Reported measurements

## Tc (P63/mmc, 2 atoms per cell, diffraction)
Measured results
unit-cell volume: 28.59 Å³, or 14.30 Å³ per atom

## RbLiH4S2N2O6 (P-1, 64 atoms per cell, diffraction)
Measured results
unit-cell volume: 774.3 Å³, or 12.10 Å³ per atom

## Zn7Sb8Ru9 (Fm-3m, 96 atoms per cell, 293 K, diffraction)
Measured results
unit-cell volume: 1688 Å³, or 17.58 Å³ per atom

## C6H3FNO (P-1, Z = 4, 293 K, diffraction)
Measured results
unit-cell volume: 523.4 Å³, or 10.90 Å³ per atom

## NaTaO3 (tetragonal perovskite, P4/mbm, Z = 2, powder, sol-gel, 50 nm crystallites, X-ray diffraction)
Measured results
unit-cell volume: 117.8 Å³, or 11.78 Å³ per atom

## Mg2Gd (Cu2Mg type, Fd-3m, Z = 8)
Measured results
unit-cell volume: 630.5 Å³, or 26.27 Å³ per atom

## YB6 (CaB6 type, Pm-3m, 7 atoms per cell, polycrystal, prepared from elements)
Measured results
unit-cell volume: 69.07 Å³, or 9.87 Å³ per atom

## Fe2SiO4 (spinel, Fd-3m, Z = 8, single crystal, 658 K, X-ray diffraction)
Measured results
unit-cell volume: 564.4 Å³, or 10.08 Å³ per atom

## LaNb2CoClO7 (P4/mmm, Z = 1, 295 K, powder X-ray diffraction)
Measured results
unit-cell volume: 177.6 Å³, or 14.80 Å³ per atom

## TiCl3 (P-31c, Z = 4, diffraction)
Measured results
unit-cell volume: 383 Å³, or 23.93 Å³ per atom

## MgNd (CsCl type, Pm-3m, 2 atoms per cell, 298 K)
Measured results
unit-cell volume: 57.83 Å³, or 28.91 Å³ per atom

## KNbF6 (P-4c2, Z = 2, diffraction)
Measured results
unit-cell volume: 269.7 Å³, or 16.85 Å³ per atom

## ScRhGe (Pnma, Z = 4, powder XRD)
Measured results
unit-cell volume: 197.3 Å³, or 16.44 Å³ per atom

## Pr2Ir2O7 (cubic pyrochlore, Fd-3m, 88 atoms per cell, 300 K, powder XRD)
Measured results
unit-cell volume: 1131 Å³, or 12.86 Å³ per atom

## FeO (Fm-3m, Z = 4, nearly stoichiometric, Fe0.99-1.00O)
Measured results
unit-cell volume: 80.96 Å³, or 10.12 Å³ per atom

## Zn2SnO4 (cubic spinel, Fd-3m, 56 atoms per cell, powder, inversion parameter 0.81, XRD Rietveld refinement)
Measured results
unit-cell volume: 652.3 Å³, or 11.65 Å³ per atom